Simulation summary

When Li₂AgIn [F4̄3m, #216] is calculated with r2SCAN meta-GGA, the volume is 17.5 Å³/atom. In the lab, it shows a volume of 17.74 Å³/atom (diffraction).

We ran PET-OMat-S (machine-learned potential) on MnCo₄Te₆ [R3̄, #148] (remark: not the ground state) and found that its volume is 19.7 Å³/atom.

We ran LAK on hexagonal close-packed technetium and found that its volume is 14.7 Å³/atom. As measured, it has a volume of 14.30 Å³/atom (diffraction).

We ran r2SCAN meta-GGA on Ho₆OsO₁₂ [R3̄, #148] and found that its volume is 13.2 Å³/atom.